rhombohedral HfSnPtSe₆ in R3, #146, -2.4% biaxial strain in the (0001) plane by r2SCAN+D3(BJ) -> unit-cell parameter a 6.319 Å, c-axis length 18.89 Å, density 7.367 g cm⁻³, nearest-neighbor distance averaged over all atoms 2.557 Å, shortest Pt nearest-neighbour distance 2.525 Å, longest Pt–X distance (X = first-shell neighbor) 2.527 Å
In3Al2N2P3 in R3m, -1% biaxial strain in the (0001) plane by r²SCAN -> unit-cell parameter a 3.752 Å, c-axis length 46.72 Å, density 4.541 g cm⁻³, nearest-neighbor distance averaged over all atoms 2.208 Å, shortest In nearest-neighbour distance 2.158 Å, longest In–X distance (X = first-shell neighbor) 2.556 Å
triclinic niobium pentabromide (NbBr₅) in P1̄, #2 by optB86b-vdW -> unit-cell parameter a 6.482 Å, lattice constant b 7.064 Å, c-axis length 9.610 Å, unit-cell parameter α 108.95 degrees, angle between the a and c axes 90.88 degrees, γ 116.16 degrees
orthorhombic strontium plumbate in Pnma, #62 by r2SCANh -> unit-cell parameter a 5.978 Å, lattice constant b 8.319 Å, c-axis length 5.853 Å; vs expt.: a = 5.954 Å (powder, diffraction, on the paper's own axes)
ordered InTe₀.₅Se₀.₅, two-dimensional structure by r²SCAN -> unit-cell parameter a 4.189 Å, nearest-neighbor distance averaged over all atoms 2.750 Å, distance between the outermost atomic planes 5.427 Å
Ag2MoI4O14 in C2/c by B3LYP -> unit-cell parameter a 13.013 Å, lattice constant b 5.936 Å, c-axis length 18.177 Å, angle between the a and c axes 98.02 degrees
CuAuBi2Te6 in Cm, +2.4% uniaxial strain along [001] by HSE06 -> unit-cell parameter a 19.71 Å, lattice constant b 4.494 Å, c-axis length 7.621 Å, density 7.105 g cm⁻³, nearest-neighbor distance averaged over all atoms 2.753 Å, shortest Cu nearest-neighbour distance 2.611 Å
tetragonal SrMg₂Co₄Si₄ in I4̄2m, #121, at 5 GPa by r²SCAN -> unit-cell parameter a 6.587 Å, c-axis length 7.500 Å, density 4.943 g cm⁻³, nearest-neighbor distance averaged over all atoms 2.346 Å, mean bond length between the Co site and its 4 nearest neighbours 2.253 Å
monoclinic potassium trivanadate (KV₃O₈) in P2₁/m, #11, Ba_{K}, 1 in 4 by r²SCAN -> unit-cell parameter a 4.984 Å, lattice constant b 8.380 Å, c-axis length 7.614 Å, average distance from the dopant site to its 6 nearest neighbors 2.839 Å, relative variation of the volume per atom -1.627 %
Gd2NiZn3 in Pmm2, +0.75% uniaxial strain along [010] by GGA-PBEsol -> unit-cell parameter a 3.460 Å, lattice constant b 4.375 Å, c-axis length 7.491 Å, density 8.337 g cm⁻³, nearest-neighbor distance averaged over all atoms 2.636 Å, shortest Ni nearest-neighbour distance 2.495 Å
trigonal SnPdTe₃Se in P3m1, #156, +1.5% biaxial strain in the (0001) plane by r²SCAN -> unit-cell parameter a 4.143 Å, c-axis length 10.98 Å, density 6.990 g cm⁻³, nearest-neighbor distance averaged over all atoms 2.822 Å, shortest Te nearest-neighbour distance 2.710 Å, longest Te–X distance (X = first-shell neighbor) 3.487 Å
In3GaAlP5 in Imm2 by r²SCAN -> unit-cell parameter a 4.042 Å, lattice constant b 4.042 Å, c-axis length 28.75 Å, density 4.215 g cm⁻³, nearest-neighbor distance averaged over all atoms 2.452 Å
Ta3Cr in P4/mmm by GGA-PBEsol -> unit-cell parameter a 3.145 Å, c-axis length 6.487 Å, density 15.39 g cm⁻³, nearest-neighbor distance averaged over all atoms 2.717 Å, average bond length from Ta to its 8 closest atoms 2.780 Å
trigonal VPt₂S₆ in P3̄m1, #164, at 2 GPa by rev-vdW-DF2 -> unit-cell parameter a 3.494 Å, c-axis length 14.76 Å, density 6.739 g cm⁻³, nearest-neighbor distance averaged over all atoms 2.389 Å, shortest Pt nearest-neighbour distance 2.378 Å, longest Pt–X distance (X = first-shell neighbor) 2.383 Å
chalcopyrite magnesium silicon phosphide by r2SCAN+D4 -> unit-cell parameter a 5.706 Å, c-axis length 10.148 Å; vs expt.: a = 5.718 Å (chalcopyrite, 298 K)
tetragonal WIr₂Ga in P4/mmm, #123 by r²SCAN -> unit-cell parameter a 2.833 Å, c-axis length 7.181 Å, density 18.39 g cm⁻³, nearest-neighbor distance averaged over all atoms 2.665 Å, average bond length from W to its 12 closest atoms 2.772 Å
layered cesium antimony iodide by r²SCAN -> unit-cell parameter a 8.543 Å, c-axis length 10.516 Å; vs expt.: a = 8.407, c = 10.399 Å (layered polymorph, 300 K, powder XRD)
tetragonal thallium monoselenide by rev-vdW-DF2 -> unit-cell parameter a 8.056 Å, c-axis length 7.077 Å; vs expt.: a = 8.04, c = 7.01 Å (TlSe type)
γ-zirconium monohydride in P4₂/mmc, #131, +1.6% biaxial strain in the (001) plane by r²SCAN -> unit-cell parameter a 3.305 Å, c-axis length 4.888 Å, density 5.738 g cm⁻³, nearest-neighbor distance averaged over all atoms 2.055 Å, shortest Zr nearest-neighbour distance 2.055 Å, longest Zr–X distance (X = first-shell neighbor) 2.055 Å; vs expt.: unstrained ZrH (P42/mmc): a = 3.243, c = 4.948 Å (diffraction)
L12 FePd₃, Au_{Fe}, 1 in 8 by GGA-PBEsol -> unit-cell parameter a 3.839 Å, average distance from the dopant site to its 12 nearest neighbors 2.769 Å, relative variation of the volume per atom 1.000 %
cubic rubidium hexaiodotellurate (Rb₂TeI₆) in Fm3̄m, #225 by PBE0 -> unit-cell parameter a 11.816 Å
monoclinic hafnia in P2₁/c, #14 by vdW-DF-cx -> unit-cell parameter a 5.086 Å, lattice constant b 5.202 Å, c-axis length 5.246 Å, angle between the a and c axes 99.24 degrees; vs expt.: a = 5.117, b = 5.175, c = 5.291 Å (on the paper's own axes)
trigonal Pt₂ZnAl₂ in P3̄m1, #164, at 8 GPa by r²SCAN -> unit-cell parameter a 4.134 Å, c-axis length 5.153 Å, density 11.10 g cm⁻³, nearest-neighbor distance averaged over all atoms 2.472 Å, mean bond length between the Al site and its 5 nearest neighbours 2.561 Å
Ba2ThAg2Se5 in C2/m, Sr substituting for Ba, 1 in 6 by r²SCAN -> unit-cell parameter a 14.42 Å, lattice constant b 4.390 Å, c-axis length 10.35 Å, average distance from the dopant site to its 7 nearest neighbors 3.324 Å, relative variation of the volume per atom -1.001 %
alpha-tin monosulfide, Br_{S}, 1 in 16 by r²SCAN -> unit-cell parameter a 11.38 Å, lattice constant b 3.918 Å, c-axis length 4.648 Å, average distance from the dopant site to its 3 nearest neighbors 3.037 Å, relative variation of the volume per atom 1.015 %
tetragonal Fe₅CoRh₂ in I4/mmm, #139, -2.25% biaxial strain in the (001) plane by GGA-PBEsol -> unit-cell parameter a 5.652 Å, c-axis length 5.970 Å, density 9.471 g cm⁻³, nearest-neighbor distance averaged over all atoms 2.494 Å, shortest Fe nearest-neighbour distance 2.494 Å, longest Fe–X distance (X = first-shell neighbor) 2.494 Å
tetragonal MgNb₂Rh₃ in P4/mmm, #123 by r²SCAN -> unit-cell parameter a 2.934 Å, c-axis length 10.74 Å, density 9.315 g cm⁻³, nearest-neighbor distance averaged over all atoms 2.725 Å, minimum atomic pair distance r_min 2.709 Å
trigonal Ru₇RhNi₂ in P3m1, #156 by GGA-PBEsol -> unit-cell parameter a 2.669 Å, c-axis length 20.84 Å, density 11.98 g cm⁻³, nearest-neighbor distance averaged over all atoms 2.576 Å
spinel cadmium indate, at 4 GPa by HSE06 -> unit-cell parameter a 9.132 Å, density 7.082 g cm⁻³, nearest-neighbor distance averaged over all atoms 2.172 Å, shortest O nearest-neighbour distance 2.170 Å, longest O–X distance (X = first-shell neighbor) 2.184 Å, relative volume change -2.518 %; vs expt.: CdIn2O4 (spinel, Fd-3m) at ambient pressure: a = 9.167 Å, density = 6.92 g/cm³ (powder)
skutterudite iridium triarsenide by HSEsol -> unit-cell parameter a 8.421 Å; vs expt.: a = 8.467 Å (skutterudite, 298 K)
orthorhombic Eu₂OI₂ in Ibam, #72, S_{O}, 1 in 6 by GGA-PBEsol -> unit-cell parameter a 7.455 Å, lattice constant b 12.36 Å, c-axis length 6.477 Å, average distance from the dopant site to its 4 nearest neighbors 2.727 Å, relative variation of the volume per atom 4.283 %
monoclinic Ca₂YPt₉ in C2/m, #12 by r²SCAN -> unit-cell parameter a 9.259 Å, lattice constant b 5.346 Å, c-axis length 9.393 Å